monoclinic BaHgO2 (C2/m, #12); r2SCANh; volume: 21.3 Å³/atom; vs measured: BaHgO2 (P6322): volume 20.59 Å³/atom (diffraction)
AlB2P2As (I-4m2), +0.5% uniaxial strain along [001]; r2SCAN+D4; volume: 15.0 Å³/atom
Ti2O3(OH)2·2H2O (C2/m); r²SCAN; volume: 8.9 Å³/atom
tetragonal ScZrRe (I4mm, #107); r2SCAN+rVV10; volume: 20.3 Å³/atom
hexagonal LiCa2P (P63/mmc, #194); PBE; volume: 26.2 Å³/atom
IrPtNiAl3 (P4mm); PBEsol; volume: 13.1 Å³/atom
Be2As2O7 (R-3); r2SCAN+rVV10; volume: 14.1 Å³/atom
tetragonal BaHCl (P4/nmm, #129); r2SCAN+rVV10; volume: 22.9 Å³/atom; vs measured: volume 23.32 Å³/atom (diffraction)
tetragonal B3N2As (I-4m2, #119), +1.6% equibiaxial strain in (001); PBEsol; volume: 8.3 Å³/atom
monoclinic WMoNi2Ir2 (P21/m, #11); LDA; volume: 13.0 Å³/atom
cubic La4RuS3 (Pm-3m, #221); r²SCAN; volume: 25.6 Å³/atom
B2 MgAg (Pm-3m), +1.6% biaxial strain in the (110) plane; EAM (force field); volume: 20.0 Å³/atom; vs measured: unstrained MgAg (Pm-3m): volume 18.16 Å³/atom (diffraction)
trigonal LiScTe2 (P-3m1, #164); r2SCAN+rVV10; volume: 25.7 Å³/atom
Ti2CSn MAX phase; PET-MAD-S 1.6 (machine-learned potential); volume: 15.0 Å³/atom
Ti2Li (I4/mmm); PBEsol; volume: 17.7 Å³/atom
tetragonal CrReF6 (I4/mmm, #139); r2SCAN+U; volume: 16.5 Å³/atom
Cr3Si-type Nb3Sb, uniaxial [001] strain of -3.6%; PBE; volume: 18.4 Å³/atom; vs measured: unstrained Nb3Sb (Pm-3n): volume 18.24 Å³/atom (diffraction)
CaPd5 (P6/mmm); LDA; volume: 16.9 Å³/atom; vs measured: volume 16.15 Å³/atom (diffraction)
Cs3SbSe3 (P213); r2SCAN+rVV10; volume: 41.9 Å³/atom; vs measured: volume 42.44 Å³/atom (diffraction)
trigonal GaCrSe3 (P-3m1, #164); r2SCAN+rVV10; volume: 22.6 Å³/atom; vs measured: GaCrSe3 (Pnma): volume 23.41 Å³/atom (diffraction)
Hg2GeTe4 (I-4); r2SCAN+rVV10; volume: 32.6 Å³/atom
rhombohedral Sn2TaS2 (R-3m, #166); vdW-DF-cx; volume: 21.7 Å³/atom
CrCl2 (C2/m); HSE06+D3; volume: 21.9 Å³/atom; vs measured: CrCl2 (Pnnm): volume 23.00 Å³/atom (diffraction)
orthorhombic HfNi3H4 (Pmn21, #31); r²SCAN; volume: 7.9 Å³/atom